First-principles data

compound, space group, case, method, remark, result, expt.
trigonal ThInLiCl6, P-31c, -, r2SCAN+rVV10, -, energy above hull 63 meV/atom; cohesive energy 4.13 eV/atom; density 3.48 g/cm³; formation energy with spin-orbit coupling -2.078 eV/atom, -
KYSe2, R-3m, -, HSE06, -, volume 29.1 Å³ per atom, -
CsBaPS4, Pnma, -, HSE06, -, calculated band gap 3.39 eV, -
hexagonal Zn3AuPdNiZr3, P-6, -, r²SCAN, -, states at Fermi level with spin-orbit coupling 0.67 per eV per atom, -
triclinic C12H15ClN4O7, P-1, -, r2SCAN+rVV10, -, hole mass (along a) 9.6 m_e, -
rhombohedral Zr3CrTe8, R-3m, -, r2SCAN+rVV10, -, mean Bader charge (Cr) 1.00 e; mean Bader charge (Zr) 1.75 e; mean Bader charge (Te) -0.78 e, -
face-centered cubic elemental lead, -, -, r²SCAN, -, unscreened plasma energy of free electrons 9.43 eV; lowest plasmon 12.49 eV; interband onset 0.69 eV; plasmonic quality −ε1/ε2 at 633 nm 0.41; sunlight absorbed by an opaque piece 23 %; daylight through a 10 nm film 14 %, plasma energy = 7.36 eV (from a Drude fit to permittivity)
tetragonal Au2Rb5Te, I4/mcm, -, r²SCAN, -, energy of formation -0.61 eV per atom, -
tetragonal GaPt12Y3, P4/mmm, -, r²SCAN, -, energy of formation -0.90 eV per atom, -
orthorhombic WTi, Cmmm, -, SCAN, -, volume 15.6 Å³ per atom, -
monoclinic W4Nb4Ta3, C2/m, -, r²SCAN, -, mean Bader charge (Ta) 0.27 e; mean Bader charge (Nb) 0.43 e; mean Bader charge (W) -0.63 e, -
orthorhombic AlInS3, Cmc2_1, electron carriers, HSE06+SOC, -, highest power factor over relaxation time (300 K) 6.3 ×10¹⁰ W/(m K² s); highest power factor over relaxation time (600 K) 17 ×10¹⁰ W/(m K² s); highest power factor over relaxation time (900 K) 34 ×10¹⁰ W/(m K² s), -
tetragonal strontium hafnium oxide, -, (110)-plane biaxial strain: -1.5%, PBEsol, -, lowest optical phonon at the zone centre (negative if imaginary) -100.7 cm⁻¹; mean electronic relative permittivity 4.489; long-wavelength refractive index (mean over directions) 2.119, -
InGaSb2, I-42d, -, HSE06+SOC, -, "undoped conductivity over relaxation time (a, 300 K) 0.00045 ×10¹⁸ per Ω m s; undoped conductivity over relaxation time (a, 600 K) 0.051 ×10¹⁸ per Ω m s; undoped conductivity over relaxation time (a, 900 K) 0.30 ×10¹⁸ per Ω m s; undoped conductivity over relaxation time (c, 300 K) 0.00045 ×10¹⁸ per Ω m s; undoped conductivity over relaxation time (c, 600 K) 0.052 ×10¹⁸ per Ω m s; undoped conductivity over relaxation time (c, 900 K) 0.29 ×10¹⁸ per Ω m s", -
orthorhombic Au2Ag3Y2, Cmmm, -, r²SCAN, -, interband ε2 (0.5 eV) 49; interband ε2 (0.75 eV) 34; interband ε2 (1 eV) 24; interband ε2 (1.25 eV) 23; interband ε2 (1.5 eV) 22; interband ε2 (2 eV) 17, -
tetragonal In5YLa4, P4/mmm, -, r²SCAN, -, permittivity at 633 nm (ε1) -4.7; permittivity at 633 nm (ε2) 22, -
monoclinic Al3Zn7, C2/m, -, r²SCAN, -, bulk modulus 88 GPa, -
monoclinic RuTlBr6, C2/m, -, r2SCAN+rVV10, -, energy above hull 38 meV/atom; cohesive energy 2.70 eV/atom; density 5.65 g/cm³; formation energy with spin-orbit coupling -0.447 eV/atom, -
AlScCl6, -, "2D sheet, biaxial in-plane strain ε = +0.75%", PBEsol, doubtful, hole mass (harmonic mean over directions) 0.992 m_e, -
trigonal Rh9VTi2, P-3m1, -, r²SCAN, -, volume 13.8 Å³ per atom, -
orthorhombic Y7Te2, Pnma, -, r2SCAN+rVV10, -, mean Bader charge (Y) 0.50 e; mean Bader charge (Te) -1.66 e, -
tetragonal Ca6La3SrBa2, I4mm, (110)-plane biaxial strain: +1.5%, PBEsol, -, lowest optical phonon at the zone centre (negative if imaginary) 35.15 cm⁻¹, -
tetragonal Al3FeMn2, P4/mmm, -, the RPA on formation and cohesion (on r2SCAN's orbitals), from α-Mn, formation energy by the RPA -0.278 eV per atom, -
trigonal Ga2Pd2ScLa, P-3m1, -, MACE-MPA-0 (machine-learned potential), -, shear modulus (Hill average) 24.37 GPa; Young's modulus (Hill average) 65.99 GPa; elastic constant C11 143.6 GPa; elastic constant C12 81.94 GPa; elastic constant C13 45.33 GPa; elastic constant C33 86.69 GPa, -